First-principles data

crystal; space group; case; experiment; functional; remark; result
CuMgFeF6; P42nm; -; -; HSE; -; "magnitude of the largest Fe magnetic moment within atomic spheres 3.47 μB; magnitude of the largest Cu magnetic moment within atomic spheres 0.82 μB"
Ti2TaNbO8; Immm; (010) surface, 9.9 Å film; -; GGA-PBEsol; doubtful; electron work function 4.55 eV
magnesium difluoride (MgF2); Pbcn; substitutional S on the F site; -; r2SCAN with HSE06 band edges; further charges may be stable; "ZPL energy for hole capture by the -1 charge state 5.74 eV; reorganisation energy λ for hole capture by a centre of charge -1 1.96 eV; average phonon energy ⟨ħω⟩ for hole trapping at a defect of charge -1 49 meV; lower bound on the HR factor for hole capture at charge -1 40.2; classical activation energy for non-radiative capture of a hole by the defect with charge -1 1.83 eV; PL peak position for radiative hole capture by the -1 charge state 3.79 eV"
NbIn5Al; P-62m; -; -; r²SCAN; -; net spin moment 0.00 μ_B/atom
C9H10N2O4; P-1; -; -; r2SCAN+rVV10; -; "energy above hull (E_hull) 300 meV/atom; cohesive energy (E_coh) 4.83 eV/atom; density 1.62 g/cc"
CuGe2P3; Imm2; -; -; r²SCAN; -; occupied P 3p band center relative to the Fermi level -4.61 eV
Al3C; R-3m; -; -; r²SCAN; -; "Al 3p projected DOS at the Fermi level (states/eV per Al atom) 0.22; C 2p projected DOS at the Fermi level (states/eV per C atom) 0.13"
ZrAl2Si; Cmcm; -; -; r²SCAN; -; "Zr-site Vzz -4.66 ×10²¹ V/m²; EFG asymmetry (Zr) 0.81; magnitude of e²qQ/h at the Zr site 19.8 MHz; Zr NQR frequency ν_NQR (highest line) 5.41 MHz; Al-site Vzz 0.23 ×10²¹ V/m²; EFG asymmetry (Al) 0.72"
gamma-dicalcium germanate; -; (110) slab, GeO-terminated, with 2 O and O beneath; -; r²SCAN; -; "position of filled surface states above the valence band edge 0.93 eV; lowest empty surface level below the bottom of the conduction band 0.22 eV; direction-averaged surface stress (tensile positive) -0.1 N/m"
TlAg2UCl8; P-1; -; -; r2SCAN+U; -; "energy above hull (E_hull) 54 meV/atom; density 4.20 g/cc"
Rh3Cd; P63/mmc; -; -; mBEEF; doubtful; N(E) within ~0.2 eV of EF 0.974 states/eV per atom
Ba2BiScTi2O9; Cmmm; -; -; r²SCAN; -; "density of states effective mass for electrons 2.6 m_e; 300 K effective density of conduction-band states NC 1.1e+20 cm⁻³; energy separation between the two lowest conduction bands 0.18 eV; effective mass of a hole (m*h) 2.0 m_e; hole density-of-states effective mass 5.8 m_e; effective density of states for holes at T = 300 K 3.5e+20 cm⁻³"
Ti5Sb3; Pnma; -; volume 19.00 Å³/atom (diffraction); r²SCAN; -; cell volume per atom 19.1 Å3/atom
Dy2InTe; P63/mmc; -; -; r²SCAN; -; "rigidity modulus 28 GPa; Young's modulus 72 GPa"
stannite Cu2CdGeSe4; I-42m; Ru substituting for Cu, 6.25% Ru; -; GGA-PBEsol; doubtful: the moment doesn't fit the electron count, so bands are partly filled on this k-mesh; "total magnetic moment per cell 2.273 μB; maximum local spin moment 1.138 μB"
Cmcm NiB(010) on I213 Hg3S2Cl2(100); -; -; -; r2SCAN+rVV10 with HSE06 band edges; this method failed a lab check: a barrier's change between two metals on one substrate; "n-type Schottky barrier 0.74 eV; p-type Schottky barrier 2.34 eV"